Task: estimate the r2SCAN+rVV10 result for Cs3PdCl [R3c].
Answer: calculated least direct gap 1.04 eV

Q: What does HSEsol give for half-Heusler LiZnAs [F-43m]?
A: The calculated least direct gap is 1.58 eV, the density is 4.83 g/cm³ and the energy above competing phases is -120 meV/atom.
Experimentally, it has a band gap of 1.5 eV (direct) and a density of 4.58 g/cm³ (zincblende).

Task: estimate the hybrid DFT (HSE06) result for NaLiS [Pnma].
Answer: calculated least direct gap 4.41 eV

Task: estimate the r2SCAN+rVV10 result for ZrCl4 [P2/c].
Answer: calculated least direct gap 3.94 eV

Q: What does hybrid DFT (HSE06) give for AgGaCl4 [P-42c]?
A: The calculated least direct gap is 4.69 eV.

Task: estimate the hybrid DFT (HSE06) result for Na2CuAuH6 [I4/mmm].
Answer: calculated least direct gap 0.40 eV

Task: estimate the hybrid DFT (HSE06) result for Rb2ZnSiTe4 [C2].
Answer: calculated least direct gap 2.49 eV

Q: What does r2SCAN+U give for CrNbO4 [Imma]?
A: The calculated least direct gap is 1.89 eV.
In the lab, CrNbO4 (alloy, P42/mnm) shows a band gap of 2.39 eV (UV-vis diffuse reflectance).

Task: estimate the hybrid DFT (HSE06) result for SbBrF2 [Pmn2_1].
Answer: calculated least direct gap 5.11 eV

Q: What does hybrid DFT (HSE06) give for Zn2PoO3Cl2 [P2_1/m]?
A: The calculated least direct gap is 4.18 eV and the calculated band gap with spin-orbit coupling is 3.81 eV.

Q: What does DFT (r2SCAN) give for Na4Al3Ti3O12Cl [P1]?
A: The calculated least direct gap is 1.74 eV.

Task: estimate the hybrid DFT (HSE06) result for BaAg2Hg2S4 [P4/nbm].
Answer: calculated least direct gap 2.33 eV

Q: What does hybrid DFT (HSE06) give for Cs2PbO3 [Cmcm]?
A: The calculated least direct gap is 2.93 eV, the calculated band gap with spin-orbit coupling is 2.93 eV, the density is 6.36 g/cm³ and the energy above competing phases is -39 meV/atom.

Q: What does r2SCAN+U give for Na3MnO4 [Pmn21]?
A: The calculated least direct gap is 2.14 eV.

Task: estimate the r2SCAN+U result for LiCrF4 [P21/c].
Answer: calculated least direct gap 3.39 eV

Task: estimate the hybrid DFT (HSE06) result for TlVO2F2 [Ama2].
Answer: calculated least direct gap 3.03 eV and calculated band gap with spin-orbit coupling 2.80 eV

Q: What does hybrid DFT (HSE06) give for K2LiLuBi2 [P-4m2]?
A: The calculated least direct gap is 1.76 eV.

Task: estimate the r2SCAN+rVV10 result for LiBr3·2H2O [P1].
Answer: calculated least direct gap 2.57 eV

Task: estimate the hybrid DFT (HSE06) result for NaTl2F3 [I4/mmm].
Answer: calculated least direct gap 3.96 eV

Task: estimate the r2SCAN+rVV10 result for TlLaOSe [P21/m].
Answer: calculated least direct gap 1.59 eV

Q: What does hybrid DFT (HSE06) give for Li3CuCl4 [I-42m]?
A: The calculated least direct gap is 4.69 eV.

Q: What does rev-vdW-DF2 give for CdSb2Br2 [P-3m1]?
A: The calculated least direct gap is 0.42 eV.

Task: estimate the DFT (r2SCAN) result for CuScS2 [P3m1].
Answer: calculated least direct gap 1.74 eV
In experiments on CuScS2 (P3m1), the smallest direct gap is 2.3 eV (optical absorption).

Task: estimate the hybrid DFT (HSE06) result for MnAs2 [I212121].
Answer: calculated least direct gap 1.31 eV